Crystal & Symmetry & System & Theory & Remark & Result & experimental value \\
\hline
Pb₃ZrF₁₀ & #63 & - & r2SCAN shifted to the HSE06 gap & - & static refractive index n(0) 1.78; ε∞ 3.16; index of refraction n for 589 nm light 1.80; long-wavelength birefringence 0.021; birefringence at 589 nm 0.022; V-number 44 & - \\
Ti₆Ga₂N & #139 & - & DFT-r2SCAN & - & Ti 3d electron count per atom (filled states) 2.8; titanium 3d band centre (filled states only, Fermi level at zero) -1.42 eV; Ga 4s electron count per atom (filled states) 1.2; gallium 4s band centre (filled states only, Fermi level at zero) -6.91 eV; Ga 4p electron count per atom (filled states) 2.7; gallium 4p band centre (filled states only, Fermi level at zero) -2.37 eV & - \\
HfCu₂P₂ & #164 & - & DFT-r2SCAN & - & imaginary part of the interband dielectric function at 0.5 eV 12; imaginary part of the interband dielectric function at 0.75 eV 19; imaginary part of the interband dielectric function at 1 eV 24; imaginary part of the interband dielectric function at 1.25 eV 22; imaginary part of the interband dielectric function at 1.5 eV 18; imaginary part of the interband dielectric function at 2 eV 14 & - \\
MgGa₂SnAs₄ & #121 & - & Boltzmann equation in r2SCAN+rVV10 & - & r2SCAN BTE coherent share of κ_lat at room temperature 0.53 %; highest-to-lowest directional ratio of lattice thermal conductivity κl at room temperature obtained by solving the BTE with r2SCAN force constants 1.07; r2SCAN BTE phonon thermal conductivity κph in the direction of poorest heat conduction at room temperature 15.33 W m⁻¹ K⁻¹; mean relative phonon linewidth at room temperature (BTE, r2SCAN) 0.66 %; r2SCAN BTE lattice thermal conductivity at room temperature, averaged over x, y and z 16.00 W m⁻¹ K⁻¹ & - \\
BiI₃ & #162 & - & r2SCAN+rVV10 & - & size of the I NMR quadrupolar coupling CQ 710 MHz; position of the highest-frequency peak in the iodine NQR spectrum 213 MHz & - \\
Mo(S₁₋ₓTeₓ)₂ (x = 0.0605) & #160 & disordered solid solution & DFT-HSE06 & - & calculated Eg^SOC 1.44 eV; calculated minimum direct band gap over the sampled k-points 2.08 eV; calculated band-gap bowing -0.58 eV; bowing parameter b (with SOC) -0.49 eV & - \\
TaFeRuPt & #47 & - & DFT-r2SCAN & - & average Bader volume of Ta 12.5 Å^3; average Bader volume of Fe 10.9 Å^3; average Bader volume of Ru 16.0 Å^3; average Bader volume of Pt 18.7 Å^3 & - \\
CrSb (0001) deposited on BaSiO₃ (001) & - & - & r2SCAN+rVV10 with HSE06 band edges & this method failed a lab check: a barrier's change between two metals on one substrate & n-SBH 1.21 eV; p-SBH 5.25 eV & - \\
a-Ge₀.₂₂Sb₀.₂Se₀.₁₉S₀.₃₉ & - & - & r2SCAN+rVV10 & a learned potential made the glass & density d 4.07 g cm⁻³ & - \\
Cs₂PaBr₂Cl₄ & #12 & - & r2SCAN+rVV10 & - & conduction-band density-of-states effective mass 7.4 m_e; NC (300 K) 5.1e+20 per cm³; ΔE to next CB (same spin) 0.01 eV; energy offset to the CBM of the other spin channel 0.43 eV; density of states effective mass of holes 19 m_e; NV (300 K) 2.1e+21 per cm³ & - \\
chalcopyrite-type ZnSnP₂ & - & +2.4% biaxial strain parallel to (100) & DFT-r2SCAN & - & lowest q = 0 optical phonon frequency ν_opt (minus sign if imaginary) 87.04 cm-1; Tr(κL)/3 at room temperature 30.33 W m⁻¹ K⁻¹; phonon thermal conductivity κph in the plane normal to c at room temperature 29.80 W m⁻¹ K⁻¹; c-axis κ_lat at room temperature 31.40 W m⁻¹ K⁻¹; direction-averaged lattice contribution to the thermal conductivity at room temperature with every element isotopically pure 34.10 W m⁻¹ K⁻¹ & unstrained ZnSnP2 (I-42d): thermal conductivity 4.2 W/(m K) (polycrystal, 300 K, flash thermal diffusivity) \\
Zr₃AgN & #221 & - & DFT-r2SCAN & - & atomic volume 17.8 Å³/atom & - \\
C₁₁H₁₈CdO₁₀ & #2 & (010) surface plane, terminated by 4 H (out of H₄O) over H, CHO, O (out of H₄O) and H & r2SCAN+rVV10 & - & scalar surface stress ½ Tr f (positive if tensile) 0.2 N/m & - \\
BaNiF₆ & #166 & - & r2SCAN+SOC & - & valence-band spin splitting 0.00 meV; k-linear spin-splitting coefficient of the valence band 0.00 eV Å; conduction-electron spin splitting 0.00 meV; k-linear conduction-band spin-splitting coefficient 0.00 eV Å & - \\
Cs₂BaTa₆O₃Br₁₅ & #163 & - & DFT-HSE06 & - & calculated spin-resolved band gap (one channel) 2.41 eV & - \\
HfSnSi₂O₇ & #5 & n-type carriers & HSE06+SOC & - & S (600 K, doping 1e+18 cm⁻³) -625 μV/K; S (600 K, doping 1e+19 cm⁻³) -427 μV/K; S (600 K, doping 1e+20 cm⁻³) -235 μV/K; S (600 K, doping 1e+21 cm⁻³) -83 μV/K & - \\